With DFT (r2SCAN), we obtain for Mn2FeGa [Fm-3m] a net magnetization of 0.00 Bohr magnetons per atom. Experimentally, Mn2FeGa (tetragonal Heusler (D0_22-type), I4/mmm) has a saturation moment per atom of 0.1775 μB (5 K, magnetometry).
Calculations on Bi4 La1 Y3 [Cmmm] with r2SCAN+rVV10 yield an average Bader charge of La of 1.53 e, an average Bader charge of Y of 1.71 e and an average Bader charge of Bi of -1.66 e.
With DFT (r2SCAN), we obtain for Ge3 La2 Pt1 Rh4 [P-4m2] a hyperbolic spectral bandwidth Δ(ħω) of 0.00 eV and an avg. Im ε_inter for λ from 800 to 2500 nm of 39.
Calculations on 4H-Si with DFT (r2SCAN) yield a degree of cancellation of the positive thermal expansivity contribution by negative-γ phonon modes at T = 300 K (r2SCAN meta-GGA) of 29 %, an α_V/3 at 300 K (r2SCAN, full QHA) of 2.8 ×10⁻⁶ K⁻¹, a highest linear thermal expansivity over all directions at 300 K from r2SCAN of 2.9 ×10⁻⁶ K⁻¹, a lowest linear thermal expansion coefficient in any direction at 300 K (r2SCAN) of 2.8 ×10⁻⁶ K⁻¹ and a spread of the three axial thermal expansion coefficients at 300 K (r2SCAN) of 0.1 ×10⁻⁶ K⁻¹. As measured, Si (Fd-3m) has a linear thermal expansion coefficient of 2.6 10⁻⁶/K (substrate).
With DFT (r2SCAN), we obtain for La4PNS2 [P2/m] (remark: metallic, and in good metals electrons carry most of the heat) a Pugh's ductility index (B/G) of 1.81, a P-wave velocity V_P of 5.21 km/s, a transverse speed of sound of 2.94 km/s, an average acoustic velocity of 3.27 km/s, a characteristic Debye temperature Θ of 336 K and a minimum phonon thermal conductivity of 0.73 W/(m·K).
Calculations on BaSr4Te5 [I4/mmm] with r2SCAN shifted to the HSE06 gap with spin–orbit coupling yield a computed absorption threshold measured from the band-gap energy of 0.64 eV, a direct absorption onset at α = 10 μm⁻¹ of 3.21 eV, an α at 589 nm (direct transitions only) of 0.026 per μm and an ideal solar cell efficiency for a 0.5 μm thick absorber with direct absorption only of 8.9 %.
Calculations on Ba6MgAg5 [Cmmm] with DFT (r2SCAN) yield a wavelength at the reflectance minimum of 650 nm and a reflectance R(λ_dip) of 24 %.
With DFT (r2SCAN), we obtain for Ca2 In1 Rh5 Si2 [P4/mbm] a N(E_F) of 0.35 per eV per atom.
With r2SCAN+U, we obtain for Bi2 Ni1 O6 Pt1 [R3] a specific heat at constant volume at 298 K of 0.264 J/g·K.
With DFT (r2SCAN), we obtain for Y2IrPtAl4 [Amm2] an elastic modulus c44 of 39.7 GPa, an elastic modulus c55 of 60.4 GPa and an elastic modulus c66 of 93.9 GPa.
With r2SCAN+U, we obtain for BiCo2BP2O10 [P21/m] (at 600 K) a median mean free path of heat-carrying phonons of 18 nm, a median heat-carrier speed of 2.9 km/s and a median lifetime of heat-carrying phonons of 5.5 ps.
Calculations on a Fe-on-Co substitution in Cl1 Co1 H1 O1 [P6₃mc] (5.56% Fe-doped) with DFT (r2SCAN) yield a total spin magnetic moment of the cell of 55 Bohr magnetons and a maximum spin magnetic moment on a single atom of 3.617 Bohr magnetons.
With DFT (r2SCAN), we obtain for Au1 Pd1 Pt2 [R-3m] a Pd-site field-gradient asymmetry parameter of 0.00.
Calculations on In2 Rh2 Sn1 [P4/mbm] with DFT (r2SCAN) yield a formation energy from the elements of -0.36 eV/atom.
With DFT (r2SCAN), we obtain for Al1 Ga1 Mn1 [P4₂/mmc] a density of states within about 0.2 eV of the Fermi energy of 0.407 states/eV per atom, a DOS spin polarization near E_F of -13.74 %, a shear modulus (VRH average) of 64.78 GPa, a VRH-averaged elastic modulus E of 158.4 GPa, a single-crystal elastic constant C11 of 219.3 GPa and a single-crystal elastic constant C12 of -10.30 GPa.
With hybrid DFT (HSE06), we obtain for a C-on-O substitution in B2 Cd2 O5 [P-1] (2i Wyckoff site with reduced coordinates (0.27, 0.7, 0.06)) a (2+/+) double donor level above the valence band of 1.13 eV, a (2+/+) double donor level below the conduction band of 3.23 eV, a (+/0) donor level above the valence band of 2.02 eV, a donor ionization energy (+/0) of 2.34 eV, an acceptor ionization energy (0/-) of 2.66 eV and a (0/-) acceptor level below the conduction band of 1.70 eV.